Copper
Electron affinity: 119 kJ/mol

Scandium
Electron affinity: 17 kJ/mol